formula	space group	case	functional	result	observed
α-Zn3P2	P42/nmc	-	r²SCAN+D3	cell parameter a 7.978 angstrom; c-axis length 11.257 angstrom	a = 8.097, c = 11.45 Å (tetragonal)
orthorhombic Ni3B (trinickel boride)	Pnma	-	vdW-DF3-opt2	cell parameter a 5.149 angstrom; unit-cell edge length b 6.599 angstrom; c-axis length 4.374 angstrom	a = 5.222, b = 6.617, c = 4.392 Å (polycrystal, 293 K, Guinier powder X-ray diffraction, on the paper's own axes)
tetragonal Cu9In2Ge	P4/mmm	+2% biaxial strain parallel to (110)	r²SCAN	cell parameter a 3.778 angstrom; c-axis length 11.47 angstrom; ρ_calc 8.870 g/cm3; mean NN distance 2.608 angstrom; min. In–1NN distance 2.624 angstrom; d_max from In to its first coordination shell 2.748 angstrom	-
CrIn2Se2S2	Imma	no spin	r²SCAN	cell parameter a 7.359 angstrom; unit-cell edge length b 7.741 angstrom; c-axis length 11.02 angstrom; ρ_calc 5.331 g/cm3; mean NN distance 2.462 angstrom	-
trigonal Ta2W2MoN5	P3m1	-	GGA-PBEsol	cell parameter a 2.882 angstrom; c-axis length 14.27 angstrom; ρ_calc 14.49 g/cm3; mean NN distance 2.177 angstrom; min. N–1NN distance 2.148 angstrom; d_max from N to its first coordination shell 2.223 angstrom	-
cubic cadmium selenide	F-43m	-	LAK	cell parameter a 6.229 angstrom	a = 6.077 Å (zinc blende)
B4P3Sb	Amm2	-	r²SCAN	cell parameter a 3.331 angstrom; unit-cell edge length b 6.683 angstrom; c-axis length 9.470 angstrom; ρ_calc 4.063 g/cm3; mean NN distance 1.991 angstrom; min. Sb–1NN distance 2.149 angstrom	-
hexagonal Eu9MgB20O41S2	P6_3/m	-	r²SCAN+D4	cell parameter a 8.249 angstrom; c-axis length 24.958 angstrom	-
tellurantimony (antimony tritelluride)	-	-	r²SCAN+D3(BJ)	cell parameter a 4.280 angstrom; c-axis length 30.95 angstrom; ρ_calc 6.354 g/cm3; mean NN distance 3.030 angstrom; min. Sb–1NN distance 2.997 angstrom; d_max from Sb to its first coordination shell 3.163 angstrom	a = 4.25 Å (hexagonal cell), density 6.29 g/cm³ (solid at its melting point)
monoclinic La3YIn4S12	Pm	-	r²SCAN	cell parameter a 6.616 angstrom; unit-cell edge length b 9.631 angstrom; c-axis length 7.288 angstrom; ρ_calc 4.827 g/cm3; mean NN distance 2.637 angstrom; conventional unit cell angle β 90.33 deg	-
orthorhombic PbCd3SSe3	Pmm2	-	r²SCAN	cell parameter a 4.342 angstrom; unit-cell edge length b 9.094 angstrom; c-axis length 6.136 angstrom; ρ_calc 5.574 g/cm3; mean NN distance 2.653 angstrom	-
monoclinic Te4AsP3Se2	Cm	-	r²SCAN+D3(BJ)	cell parameter a 19.79 angstrom; unit-cell edge length b 3.845 angstrom; c-axis length 6.732 angstrom; ρ_calc 5.466 g/cm3; mean NN distance 2.550 angstrom; conventional unit cell angle β 97.34 deg	-
Li3MoO3F3	R3	-	r²SCAN	cell parameter a 5.041 angstrom; c-axis length 13.87 angstrom; ρ_calc 3.621 g/cm3; mean NN distance 1.883 angstrom; min. F–1NN distance 1.956 angstrom; d_max from F to its first coordination shell 2.130 angstrom	-
cubic Cu2In	Fd-3m	-	r²SCAN	cell parameter a 7.056 angstrom	-
monoclinic PbCd3S4	Pm	-	r²SCAN	cell parameter a 7.130 angstrom; unit-cell edge length b 4.179 angstrom; c-axis length 7.340 angstrom	-
YZrBi	I4/mmm	Sb substituting for Bi, 1 in 10	r²SCAN	cell parameter a 4.328 angstrom; c-axis length 16.94 angstrom; mean dopant–neighbour distance over the 9 closest atoms 3.107 angstrom; volume change per atom -0.449 %	-
epsilon-Fe5Al8	-	Au substituting for Fe (Au(Fe)) (12-fold site), 1 out of 10	r²SCAN	cell parameter a 8.861 angstrom; mean dopant–neighbour distance over the 12 closest atoms 2.719 angstrom; volume change per atom 2.919 %	-
hexagonal KBeP	P-6m2	-	r²SCAN	cell parameter a 3.735 angstrom; c-axis length 5.162 angstrom; ρ_calc 2.106 g/cm3; mean NN distance 2.559 angstrom	-
tetragonal CuZn2AlSe4	I-42m	-	r²SCAN	cell parameter a 5.630 angstrom; c-axis length 11.19 angstrom; ρ_calc 5.029 g/cm3; mean NN distance 2.418 angstrom	-
trigonal Ir7RhNi2	P3m1	-	r²SCAN	cell parameter a 2.710 angstrom; c-axis length 21.32 angstrom; ρ_calc 19.17 g/cm3; mean NN distance 2.627 angstrom; min. Ni–1NN distance 2.547 angstrom; d_max from Ni to its first coordination shell 2.710 angstrom	-
alpha-SnO	P4/nmm	-	r²SCAN+D3(BJ)	cell parameter a 3.800 angstrom; c-axis length 4.769 angstrom	a = 3.81 Å (tP4)
La2YLu3O9	P3m1	Sc substituting for Lu (site 2 of 3), 1 in 9	r²SCAN	cell parameter a 3.709 angstrom; c-axis length 17.65 angstrom; mean dopant–neighbour distance over the 4 closest atoms 2.058 angstrom; volume change per atom -0.375 %	-
rhombohedral aluminium carbide	R-3m	-	r²SCAN	cell parameter a 3.334 angstrom; c-axis length 24.92 angstrom; ρ_calc 2.988 g/cm3; mean NN distance 1.961 angstrom; min. Al–1NN distance 1.914 angstrom; d_max from Al to its first coordination shell 2.166 angstrom	a = 3.33, c = 24.98 Å (D7_1 type), density 2.95 g/cm³ (hexagonal, 298 K)
Nb5Pd4As4	I4/m	-	r²SCAN	cell parameter a 10.55 angstrom; c-axis length 3.778 angstrom; ρ_calc 9.393 g/cm3; mean NN distance 2.527 angstrom; closest atom–atom distance 2.448 angstrom	a = 10.446, c = 3.787 Å (diffraction)